rhombohedral RbO₃Cl (space group R3m, no. 160) | MACE-MPA-0+D3(BJ) (machine-learned potential) (remark: doubtful: it relaxed to a cell whose proportions differ from the given one's by over 8%) | volume per atom 18.9 Å³/atom [experiment: volume = 17.51 Å³/atom (diffraction)]
K2SiF6 (space group Fm-3m) | PET-MAD-S 1.6+D3(BJ) (machine-learned potential) | volume per atom 14.1 Å³/atom [experiment: volume = 14.99 Å³/atom (diffraction)]
YbBi2O4Cl (space group P4/mmm) | r2SCAN | volume per atom 16.5 Å³/atom [experiment: volume = 16.21 Å³/atom (diffraction)]
double perovskite Sr₂ScTaO₆ (space group P2₁/c, no. 14) | HSE06 | volume per atom 13.1 Å³/atom
rock-salt NaCl (space group Fm-3m) | PET-OMAD-S (machine-learned potential) | volume per atom 22.1 Å³/atom [experiment: volume = 22.42 Å³/atom (295 K, diffraction)]
cubic Ta₃Ni (space group Pm3̄m, no. 221) | PBE | volume per atom 16.6 Å³/atom
orthorhombic Hf₂Zr₃SnSb₃ (space group Cmcm, no. 63) | r2SCAN | volume per atom 22.0 Å³/atom
hexagonal NaInO₂ (sodium indate) (space group P6₃/mmc, no. 194) | r2SCAN | volume per atom 12.5 Å³/atom
zincblende indium phosphide, at 4 GPa | SCAN | volume per atom 24.2 Å³/atom [experiment: InP (F-43m) at ambient pressure: volume = 25.03 Å³/atom (diffraction)]
tetragonal AgTi (space group I4₁/amd, no. 141) | optB88-vdW | volume per atom 17.3 Å³/atom [experiment: AgTi (P4/mmm): volume = 17.17 Å³/atom (diffraction)]
cubic BaCd (space group Pm3̄m, no. 221) | r2SCAN | volume per atom 38.1 Å³/atom
tetragonal ReRuAl₂ (space group P4/nmm, no. 129) | r2SCAN | volume per atom 13.8 Å³/atom
cubic MnCoNiGe (space group F4̄3m, no. 216) | r2SCAN | volume per atom 12.1 Å³/atom
tetragonal TbIn(PO₄)₂ (space group I4̄m2, no. 119) | r2SCAN | volume per atom 11.6 Å³/atom
hexagonal titanium diboride, +1.2% strain applied along the [11̄00] axis | r2SCAN | volume per atom 8.6 Å³/atom [experiment: unstrained TiB2 (P6/mmm): volume = 8.55 Å³/atom (diffraction)]
tetragonal TiCuH (space group P4/mmm, no. 123) | r2SCAN | volume per atom 9.9 Å³/atom
rhombohedral LuBSe₃ (space group R3̄c, no. 167) | WC | volume per atom 23.7 Å³/atom
hexagonal ordered ZrTa₀.₅Nb₀.₅N₂ (space group P6̄m2, no. 187) | PW91 | volume per atom 11.4 Å³/atom
trigonal CaMg₂N₂ (calcium magnesium nitride) (space group P3̄m1, no. 164) | PBEsol | volume per atom 13.0 Å³/atom
cubic Ru₄Ti₃Al (space group Im3̄m, no. 229) | r2SCAN | volume per atom 14.1 Å³/atom
hexagonal CdS (cadmium sulphide) (space group P6₃/mmc, no. 194) | PBE | volume per atom 21.0 Å³/atom [experiment: CdS (F-43m): volume = 24.81 Å³/atom (diffraction)]
hexagonal CaY₄Si₃O₁₃ (space group P6̄, no. 174) | r2SCAN | volume per atom 12.2 Å³/atom
L12 ZrIr3 (space group Pm-3m) | PBEsol | volume per atom 15.2 Å³/atom [experiment: volume = 15.29 Å³/atom (diffraction)]
orthorhombic LuSi₃ (space group Cmcm, no. 63) | r²SCAN+rVV10 | volume per atom 17.7 Å³/atom
CsCaLaTe3 (space group Cmcm) | r2SCAN | volume per atom 44.4 Å³/atom
Gd2Si2O7 (space group C2/m) | PBE | volume per atom 13.8 Å³/atom [experiment: Gd2Si2O7 (P-1): volume = 12.29 Å³/atom (diffraction)]
hexagonal Sr₃Mn₄O₉ (space group P6̄m2, no. 187) | r²SCAN+U | volume per atom 12.4 Å³/atom
tetragonal CaC₂ (calcium carbide) (space group I4/mmm, no. 139), +0.8% isotropic strain within the (100) plane | PBEsol | volume per atom 15.6 Å³/atom [experiment: unstrained CaC2 (P-1): volume = 16.32 Å³/atom (diffraction)]
FeB-type LaSi (space group Pnma) | r2SCAN | volume per atom 25.9 Å³/atom [experiment: volume = 25.16 Å³/atom (diffraction)]
tetragonal IrRhAl₂ (space group P4/mmm, no. 123), 2/2 superlattice | RPBE | volume per atom 13.8 Å³/atom
antifluorite sodium selenide (space group Fm3̄m, no. 225) | LDA | volume per atom 24.5 Å³/atom [experiment: volume = 26.31 Å³/atom (diffraction)]
cubic Ni₃Si (trinickel silicide) (space group Pm3̄m, no. 221), -1.6% strain applied along the [111] axis | PET-MAD-S 1.6 (machine-learned potential) | volume per atom 10.3 Å³/atom